Formula; Space group; Case; Method; Computed bandgap energy [eV]; observed
CdZn2STe2; #21; -2% (001) biaxial strain; r2SCAN+SOC; 0.16; -
Ca3Cr2Ti3O12 (calcium chromium titanium oxide); #230; -; r2SCAN+U; 3.14; -
Mg2Si (magnesium silicide); #189; -; DFT (r2SCAN); 0.00; Mg2Si (antifluorite, Fm-3m): band gap 0.78 eV (indirect, extrapolated to 0 K, electrical measurements)
VGe2 (vanadium germanide); #180; -; hybrid DFT (HSE06); 0.00; -
PbGe7 (lead germanide); #115; -; hybrid DFT (HSE06); 0.00; -
wurtzite-stannite Cu2MgSiS4; -; -; hybrid DFT (HSE06); 3.13; band gap 3.2 eV (powder, UV/Vis/NIR diffuse reflectance)
LuCuSi; P63mc; +3% biaxial strain in the (0001) plane; hybrid DFT (HSE06); 0.00; -
CdSe; P42/mnm; -; GLLB-SC; 1.62; CdSe (phase not stated): band gap 1.8 eV (bulk value)